Laboratory data

composition & method & volume of the conventional unit cell [Å³] \\
\hline
Ba3Sc2O5Cu2Se2 (layered 32522 type, I4/mmm, Z = 2, powder XRD) & experiment & 484 \\
Na2Fe2Se2O (I4/mmm, 14 atoms per cell, 300 K, powder X-ray diffraction) & experiment & 247 \\
KNbO3 (cubic perovskite, Pm-3m, Z = 1) & experiment & 64 \\
Sr5V3ClO12 (P63/m, Z = 2, diffraction) & experiment & 659 \\
Co2B (tetragonal, I4/mcm, 12 atoms per cell) & experiment & 106 \\
MnCl2 (CdCl2 type (C19), R-3m, hexagonal axes, Z = 3, 298 K, X-ray powder diffraction) & experiment & 209 \\
PrB2ClO4 (P-1, 16 atoms per cell, diffraction) & experiment & 210 \\
Ca2SiO4 (P21/c, Z = 4, diffraction) & experiment & 346 \\
CeClO (P4/nmm, 6 atoms per cell, diffraction) & experiment & 114 \\
H7C5Cl3O (P21/c, 64 atoms per cell, 190 K, diffraction) & experiment & 834 \\
ZnSc2S4 (Fd-3m, Z = 8, powder XRD) & experiment & 1160 \\
C6H4O4N3Br (P21/c, Z = 4, 173 K, diffraction) & experiment & 832 \\
C4H4NO5 (P-1, Z = 2, 293 K, diffraction) & experiment & 275 \\
AlN (Fm-3m, 8 atoms per cell, powder) & experiment & 66 \\
YRh2 (Fd-3m, 24 atoms per cell, diffraction) & experiment & 422 \\
ErTa7O19 (P-6c2, Z = 2, single crystal, 100 K, single-crystal XRD) & experiment & 661 \\